Formula & Space group & Case & Functional & Computed E_gap [eV] & measured \\
\hline
NaCu3Se2 & C2/m & - & r2SCAN+rVV10 & 0.09 & - \\
Pb2MgS2Se & P-3m1 & on the lattice of Pb2CdS2Se & rev-vdW-DF2 & 0.54 & - \\
K2LiP & Cmcm & - & HSE & 1.61 & - \\
Rb2SeCl4 & P4/mmm, No. 123 & - & DD-RSH-CAM with spin-orbit coupling & 4.84 & - \\
rutile HfO2 & P42/mnm & - & GGA-PBEsol & 3.89 & HfO2 (phase not stated): band gap 5.78 eV \\
LuSc2Co & C2/m, No. 12 & - & GGA-PBEsol & 0.00 & - \\
BeZn2S3 & P3m1, No. 156 & biaxially strained by +3% in the (10-10) plane & GW (G0W0@PBE) & 3.68 & - \\
Pt4SeS7 & - & sheet & HSE06@PBE & 2.51 & - \\
Ta3Ni4IrPt2 & C2/m, No. 12 & - & r²SCAN & 0.00 & - \\
cubic zirconium trialuminide & - & - & r²SCAN & 0.00 & ZrAl3 (tetragonal, I4/mmm): band gap 0 eV (a metal, no gap) \\
PbCN2 & R3 & - & r2SCAN+rVV10 & 1.97 & - \\
InGaS2 & P-3m1, No. 164 & sheet, 2 monolayers & PBE+D3(BJ) & 1.59 & - \\
mercury(I) tellurite & Pma2, No. 28 & - & DD-r2SCANH with spin-orbit coupling & 3.53 & - \\
SnBrF & P21, No. 4 & - & HSE & 3.27 & - \\
B1 zirconium mononitride & - & -0.8% axial strain in the [001] direction & GGA-PBEsol & 0.00 & unstrained ZrN (Fm-3m): band gap 0 eV (a metal, no gap) \\
LiMo3S6 & P-3m1, No. 164 & pressurized to 1.5 GPa & GGA-PBE & 0.00 & - \\
Ni7Cu & P4/mmm, No. 123 & - & r²SCAN & 0.00 & - \\
CsAgPdCl6 & F-43m & - & HSE & 1.14 & - \\
stannic oxide & C2/m, No. 12 & spin polarization neglected & r2SCAN+rVV10 & 1.86 & SnO2 (rutile, P42/mnm): band gap 3.5 eV \\
zinc(II) oxide & F-43m, No. 216 & - & PBE0 & 3.08 & band gap 3.27 eV (zinc blende) \\
theta-TaN & P-6m2 & - & rev-vdW-DF2 & 0.00 & TaN (ε, hexagonal, P-62m): band gap 0 eV (a metal, no gap) \\
Bi4Cd2O7I2 & P21 & start: HSE06 & G0W0@HSE06 with spin-orbit coupling & 3.28 & - \\
TaNbC2 & P4/nmm & 2 + 2 superlattice & GGA-PBE & 0.00 & - \\
TiP-type zirconium monoarsenide & - & - & r2SCAN+SOC & 0.00 & band gap 0 eV (metallic, no gap) \\
TaZr2C2N & P3m1, No. 156 & - & DFT-LDA & 0.00 & - \\
Ba2LuNbO6 & Fm-3m, No. 225 & - & r2SCANh & 4.40 & - \\
spinel cadmium indate & Fd-3m, No. 227 & - & HSE06@PBE & 2.50 & - \\
ScCuS2 & P3m1, No. 156 & +1.6% axial strain along [0001] at fixed cross-section & B3LYP & 2.07 & unstrained ScCuS2 (P3m1): band gap 2.05 eV (powder, diffuse reflection spectroscopy) \\
Bi3O2S3 & I4/mmm & - & HSE & 0.84 & - \\
GaBPSb & P3m1, No. 156 & pressurized to 3 GPa & HSE06@PBE & 1.25 & - \\
potassium tetrafluoroargentate(III) & I4/mcm, No. 140 & - & QSGW & 7.79 & - \\
LuAuSn & P63mc & - & GGA-PBE & 0.00 & - \\